Computed values

At the r2SCAN level, Dy(SeO3)Cl in Pnma shows a low-frequency dielectric constant of 8. According to r²SCAN+D4, rock-salt cadmium oxide has a low-frequency dielectric constant of 17. In the lab, CdO (Fm-3m) shows a static permittivity of 21.9. According to r²SCAN and r²SCAN+rVV10, Ag₂(NH₃)₄SO₄ in P-42₁c, #114 has a low-frequency dielectric constant of 5. Measurements on it find a static permittivity of 6.85 (single crystal, in the basal plane, 293 K). According to r2SCAN, Na3In2(PO4)3 in C2/c has a low-frequency dielectric constant of 10. At the r2SCAN level, YMg₂SbO₆ in R3, #146 shows a low-frequency dielectric constant of 12. At the r²SCAN+D3(BJ) level, BaHOI in P6₃mc, #186 shows a low-frequency dielectric constant of 7. According to r²SCAN+D4, RbNaAuSb in Ama2, #40 (remark: doubtful) has a low-frequency dielectric constant of 15. At the r2SCAN level, AgZnAsO₄ in I-4, #82 ((001) plane strained biaxially by +1.5%, remaining dimensions unchanged) shows a low-frequency dielectric constant of 8. According to r²SCAN and r²SCAN+rVV10, YPSe2S2 in P-1 has a low-frequency dielectric constant of 8. At the r2SCAN level, 1:2 ordered perovskite barium magnesium tantalate shows a low-frequency dielectric constant of 28. As measured, it has a static permittivity of 25 (ceramic, at 10 GHz). At the r2SCAN level, ordered Sn₀.₂₅Ge₀.₇₅O₂ in Immm, #71 shows a low-frequency dielectric constant of 15. At the r2SCAN level, VFe₄AlSi₂ in R-3m, #166 shows a low-frequency dielectric constant of 55. At the r2SCAN level, BaSr₂Pb₃S₆ in C2/m, #12 (same cell size and shape as BaCa₂Pb₃S₆) shows a low-frequency dielectric constant of 25. According to r2SCAN, BaNb2N4 in Cc has a low-frequency dielectric constant of 14. According to r2SCAN, Ca₃SiO in Imma, #74 has a low-frequency dielectric constant of 32. At the r²SCAN and r²SCAN+rVV10 level, V₂O₅ (vanadium pentoxide) in C2/m, #12 shows a low-frequency dielectric constant of 18. Experiment gives V2O5 (Pmmn) a static permittivity of 13.84. According to r2SCAN, TiGeSi₂O₈ in Immm, #71 ((001) plane strained biaxially by +1.6%, remaining dimensions unchanged) has a low-frequency dielectric constant of 23. At the r2SCAN level, K₂In₂Si₃GeO₁₂ in P1, #1 shows a low-frequency dielectric constant of 7. At the r²SCAN+U and PBEsol+U level, PtCrSbO6 in P42nm shows a low-frequency dielectric constant of 12. According to r²SCAN and r²SCAN+rVV10, tetragonal barium tetrafluorostannate has a low-frequency dielectric constant of 25. At the r2SCAN level, SrCaGa4O8 in Imm2 shows a low-frequency dielectric constant of 13. At the LDA level, Mg₂PdO₄ in Cmmm, #65 shows a low-frequency dielectric constant of 9. According to r²SCAN and r²SCAN+rVV10, MgHg2Cd2Te5 in I-4m2 has a low-frequency dielectric constant of 13. According to r²SCAN+U and HSE06, MnAsO₄·H₂O in C2/c, #15 has a low-frequency dielectric constant of 7. According to r²SCAN and r²SCAN+rVV10, Ca2ZnBi2 in Cmc21 has a low-frequency dielectric constant of 23. According to r²SCAN+U, ZnNiPt2O6 in Cmmm has a low-frequency dielectric constant of 12. According to r2SCAN, ullmannite-type BiIrTe has a low-frequency dielectric constant of 31. According to r²SCAN+D4, beta-Bi₂Mo₂O₉ has a low-frequency dielectric constant of 34. Experiment gives it a static permittivity of 38 (ceramic, at microwave frequency). At the PBEsol level, K3Sc3Se2STe3 in Cm (+0.8% uniaxial strain along [100]) (remark: doubtful) shows a low-frequency dielectric constant of 16. At the r2SCAN level, PbMgO₃ in R-3, #148 shows a low-frequency dielectric constant of 13. According to PBEsol, Y₆WO₁₂ in R-3, #148 ((11-20) plane strained biaxially by +1.5%) has a low-frequency dielectric constant of 24. According to r2SCAN, beta-cadmium diphosphide in P4₃2₁2, #96 has a low-frequency dielectric constant of 11.